First-principles data

* ScAgPb (F-43m): DFT (PBEsol) density of electronic states g(E) within roughly 0.2 eV on either side of the Fermi level 0.165 states/eV per atom, mean Fermi speed 3.611 10⁵ m/s, G_VRH 32.12 GPa, E_VRH 84.60 GPa, elastic tensor component C11 105.3 GPa, elastic tensor component C12 63.00 GPa
* Heusler NbCo2Al (Fm-3m): hybrid DFT (HSE06) density of electronic states g(E) within roughly 0.2 eV on either side of the Fermi level 0.211 states/eV per atom, DOS spin polarization near E_F 22.95 %, highest spin moment of any atom 1.396 μ_B; vs measured: ordered moment 0.67 μB (for Co)